r²SCAN run on Ti4Cu2O (Fd-3m) finished: volume per atom = 13.2 Å³/atom; vs expt.: volume 13.35 Å³/atom (diffraction)
r2SCAN+rVV10 run on Fe(111) on top of SrZnO2(001) finished: minimum interfacial distance = 1.86 angstrom, interface dipole (ID) = -0.190 eV
ensemble Monte Carlo (on r2SCAN's valleys corrected by HSE06, with an input set by hand) run on Hg2ZnS3 (Cmc21), bands: hse06, direction: fastest, kelvin: 300, field: 100, length: 50, deformation: 3 (remark: with an input chosen by hand) finished: electron peak velocity v_peak = 1.71 10⁷ cm/s, electric field to reach 90% of the maximum electron drift velocity = 28 kV/cm, field E_peak of maximum electron drift velocity = 39 kV/cm, electron velocity roll-off from the peak field Ep to 2E_p = 25 %, drift velocity of electrons in an electric field of 100 kV/cm = 1.08 10⁷ cm/s, average energy per electron in an electric field of 100 kV/cm = 0.820 eV
r²SCAN run on CaLa2Zn6 (P6/mmm), -1.5% uniaxial strain along [0001] finished: ⟨ε⊥⟩ = 0.360 %
r²SCAN run on ZnSiAs0.219P1.781 (I-42d), randomly substituted solid solution finished: mean first-shell distance R for Zn–As pairs = 2.43 angstrom, mean first-shell distance R for Zn–P pairs = 2.36 angstrom, mean first-shell distance R for Si–As pairs = 2.34 angstrom, mean first-shell distance R for Si–P pairs = 2.26 angstrom
r²SCAN run on BaLa2ZnO5 (I4/mcm) finished: ε∞ = 4.45, frequency of the lowest-lying optic mode at the zone centre = 66 cm⁻¹, top of the phonon spectrum at Γ with the LO–TO correction applied = 626 cm⁻¹
r²SCAN run on Y2FePt3Si4 (P-4m2) finished: shortest Fe–Si distance = 2.42 angstrom, shortest Pt–Si distance = 2.42 angstrom, shortest Y–Si distance = 3.13 angstrom
r²SCAN run on Fe7B3 (P63mc) finished: mean net atomic charge of Fe from Bader analysis = 0.34 e, mean net atomic charge of B from Bader analysis = -0.78 e
r²SCAN run on Sc4Ir2Ag (R-3m) finished: Sc 3d PDOS per atom integrated over occupied states = 1.8, mean energy of the filled scandium 3d states measured from the Fermi level = -2.18 eV, Ir 5d PDOS per atom integrated over occupied states = 8.2, mean energy of the filled iridium 5d states measured from the Fermi level = -2.85 eV, Ag 4d PDOS per atom integrated over occupied states = 9.7, mean energy of the filled silver 4d states measured from the Fermi level = -5.78 eV
HSE06 run on Hf2TiO6 (C2/m) finished: computed energy gap = 4.58 eV
r²SCAN run on Tm2Ni3Si5 (Ibam) finished: shear modulus μ = 81 GPa, elastic modulus = 206 GPa
r2SCAN+rVV10 run on KAgTeCl6 (P312) finished: main component Vzz of the EFG tensor at Te = -0.22 ×10²¹ V/m², η of the EFG at Te = 0.02, main component Vzz of the EFG tensor at Cl = 15.9 ×10²¹ V/m², η of the EFG at Cl = 0.34, Cl quadrupolar coupling constant CQ (absolute value) = 31.4 MHz, highest Cl NQR frequency = 16.0 MHz